r²SCAN predicts that NaNpO(PO4) (space group C2/c) has a cell volume per atom of 14.4 Å3/atom.
r2SCAN+U predicts that La4MgMo2O12 (space group P-1) has a cell volume per atom of 12.6 Å3/atom.
r2SCAN+U gives Na5V3F14 (space group Cccm) a cell volume per atom of 12.5 Å3/atom.
PBEsol gives TiAlO3 (space group R-3) (+1.5% biaxial strain in the (0001) plane) a cell volume per atom of 9.7 Å3/atom.
PET-OMat-S (machine-learned potential) predicts that AlAsS4 (space group I-4) has a cell volume per atom of 25.5 Å3/atom.
r²SCAN predicts that GaAlN2 (space group Cm) (-1.6% biaxial strain in the (001) plane) has a cell volume per atom of 10.7 Å3/atom.
r²SCAN predicts that Zr3Au2Al (space group Fd-3m) has a cell volume per atom of 19.7 Å3/atom.
In the lab, C6H8N6O4 (P-1) shows a volume of 9.16 Å³/atom (150 K, diffraction). r2SCAN+rVV10 gives C6H8N6O4 (space group P-1) a cell volume per atom of 8.8 Å3/atom.
r²SCAN gives Y2Rh6B (space group Fm-3m) a cell volume per atom of 15.1 Å3/atom.
r²SCAN gives MoRuIrO6 (space group P3m1) (-1% biaxial strain in the (0001) plane) a cell volume per atom of 9.6 Å3/atom.
r²SCAN predicts that TiGa3Si2 (space group Pmma) has a cell volume per atom of 17.0 Å3/atom.
r2SCAN+rVV10 predicts that NiC (space group R-3m) has a cell volume per atom of 8.9 Å3/atom.